Simulation summary

Crystal; Space group; System; Theory; Remark; Result; lab value
amorphous SiO2–B2O3–P2O5 (67.5 mol% SiO2, 24.5 mol% B2O3, 7.9 mol% P2O5); -; -; r2SCAN+rVV10; a learned potential made the glass; ρ 2.18 g/cc; -
(0001)-oriented delafossite CoPdO2 surface; R-3m, No. 166; Pd termination above O; r2SCAN+U; -; work function φ 4.4 eV; work function = 7.8 eV (single crystal, (0001) face, scanning tunnelling microscopy)
RuO2(110)/SrNiF6(11-20) interface; -; -; r2SCAN+rVV10; -; "shortest distance across the interface 2.05 Å; interface dipole Δ -2.02 eV"; -
P2N6H10S; P21/c; F on S's site; HSE06; -; "(−1/+1) charge transition level above the VBM 3.03 eV; (−1/+1) charge transition level below the CBM 2.62 eV"; -
tetragonal TiPd9Te2; P4/mmm, No. 123; -; r2SCAN; -; ρλ product along the least favorable axis 25.3 ×10⁻¹⁶ Ω m²; -
orthorhombic RuB2; -; Si in dilute solid solution; r2SCAN; it replaces B; "enthalpy of solution at saturation 2.06 eV; solute-induced volume change 8.0 Å³ per solute atom"; -
CrFe2Pt; I4/mmm; -; r2SCAN; -; "average QTAIM charge of Cr 0.80 e; average QTAIM charge of Fe 0.30 e; average QTAIM charge of Pt -1.40 e"; -
3C-SiC; -; Si antisite on the C site; HSE06; -; emission linewidth at 300 K for electron capture by the +1 charge state 0.46 eV; -